Computed values

crystal, space group, theory, result, experimental value
Pd4Pt5Ru, P4/mmm, DFT-r2SCAN, maximum spin moment within an atomic sphere 0.30 Bohr magnetons, -
CGe3V5, P6_3/mcm, DFT-r2SCAN, maximum spin moment within an atomic sphere 0.87 Bohr magnetons; average spin splitting in the highest 1 eV of occupied states 0.038 eV; avg. spin splitting (CBM to CBM + 1 eV) 0.035 eV, -
Cr5Rh6Zn, Immm, DFT-r2SCAN, maximum spin moment within an atomic sphere 2.88 Bohr magnetons, -
Ca2CuFeO3Se, P4/nmm, DFT-r2SCAN, maximum spin moment within an atomic sphere 3.60 Bohr magnetons, "Ca2CuFeO3Se (P-42m): ordered moment 4.02 μB (for Fe, 8 K, neutron powder diffraction)"
Ba2O3Ru, Immm, DFT-r2SCAN, maximum spin moment within an atomic sphere 1.01 Bohr magnetons, -
F6FeK3, Fm-3m, r²SCAN+U, maximum spin moment within an atomic sphere 4.09 Bohr magnetons, -
AlCsCuF6, Pnma, r²SCAN+U, maximum spin moment within an atomic sphere 0.82 Bohr magnetons; ΔE (lowest non-altermagnetic order minus lowest altermagnetic order) 0.0 meV per magnetic atom, -
Ag2ScY3, P4/mmm, DFT-r2SCAN, maximum spin moment within an atomic sphere 0.75 Bohr magnetons, -
CrO6SeSr, C2, DFT-r2SCAN, maximum spin moment within an atomic sphere 1.60 Bohr magnetons, -
Fe3Ga2Mn4, P-1, DFT-r2SCAN, maximum spin moment within an atomic sphere 3.53 Bohr magnetons, -
FeRh3Sb8, P2/m, DFT-r2SCAN, maximum spin moment within an atomic sphere 2.08 Bohr magnetons, -
FeHLiO5S, P2_1/c, r²SCAN+U, maximum spin moment within an atomic sphere 3.45 Bohr magnetons; average spin splitting in the highest 1 eV of occupied states 0.004 eV; avg. spin splitting (CBM to CBM + 1 eV) 0.008 eV; ΔE (lowest non-altermagnetic order minus lowest altermagnetic order) 0.0 meV per magnetic atom, -
La2Tc2O9, P-1, DFT-r2SCAN, maximum spin moment within an atomic sphere 0.65 Bohr magnetons, -
BaF7FeZn, P2_1/c, r²SCAN+U, maximum spin moment within an atomic sphere 4.04 Bohr magnetons; ΔE (lowest non-altermagnetic order minus lowest altermagnetic order) -0.6 meV per magnetic atom, -
BaCl8Li2Tc, P-1, r²SCAN+rVV10, maximum spin moment within an atomic sphere 2.02 Bohr magnetons, -
wurtz-stannite Ag2MnS4Sn, -, DFT-r2SCAN, maximum spin moment within an atomic sphere 4.18 Bohr magnetons; ΔE (lowest non-altermagnetic order minus lowest altermagnetic order) -4.6 meV per magnetic atom, -
CoGeMg, P4/nmm, DFT-r2SCAN, maximum spin moment within an atomic sphere 0.36 Bohr magnetons, -
Co4AuAl5, P4/mmm, DFT-r2SCAN, maximum spin moment within an atomic sphere 0.75 Bohr magnetons, -
saltonseaite (K3NaMnCl6), R-3c, r²SCAN+U+rVV10, maximum spin moment within an atomic sphere 4.49 Bohr magnetons; average spin splitting in the highest 1 eV of occupied states 0.001 eV; avg. spin splitting (CBM to CBM + 1 eV) 0.004 eV; ΔE (lowest non-altermagnetic order minus lowest altermagnetic order) -0.1 meV per magnetic atom, -
YbCrTeO6, P-31c, r²SCAN+U, maximum spin moment within an atomic sphere 2.39 Bohr magnetons; ΔE (lowest non-altermagnetic order minus lowest altermagnetic order) -128 meV per magnetic atom, -
Cr3Cu2S8Sn, R-3m, DFT-r2SCAN, maximum spin moment within an atomic sphere 2.73 Bohr magnetons, -
CrMn2SSe3, Cm, DFT-r2SCAN, maximum spin moment within an atomic sphere 4.08 Bohr magnetons, -
La2NiO6Sc, P2_1/c, r²SCAN+U, maximum spin moment within an atomic sphere 0.98 Bohr magnetons; ΔE (lowest non-altermagnetic order minus lowest altermagnetic order) -2.0 meV per magnetic atom, -
CeZn11, I41/amd, DFT-r2SCAN, maximum spin moment within an atomic sphere 1.00 Bohr magnetons, -
O6Ta2V, P-31m, r²SCAN+U, maximum spin moment within an atomic sphere 2.31 Bohr magnetons, -
CoCuIrO6, P-1, r²SCAN+U, maximum spin moment within an atomic sphere 0.68 Bohr magnetons; ΔE (lowest non-altermagnetic order minus lowest altermagnetic order) -19 meV per magnetic atom, -
Nb2Co3Ir3, Amm2, DFT-r2SCAN, maximum spin moment within an atomic sphere 1.48 Bohr magnetons, -
CuF6InLi, P4_2nm, r²SCAN+U, maximum spin moment within an atomic sphere 0.83 Bohr magnetons; ΔE (lowest non-altermagnetic order minus lowest altermagnetic order) -1.1 meV per magnetic atom, -
Ce2In8Ir, P4/mmm, DFT-r2SCAN, maximum spin moment within an atomic sphere 0.96 Bohr magnetons, -
Pt2Rh3V3, Immm, DFT-r2SCAN, maximum spin moment within an atomic sphere 0.97 Bohr magnetons, -
Ba4Ir3MgO12, R-3m, DFT-r2SCAN, maximum spin moment within an atomic sphere 0.65 Bohr magnetons, -
Pd6V2Zn, Fmmm, DFT-r2SCAN, maximum spin moment within an atomic sphere 1.47 Bohr magnetons, -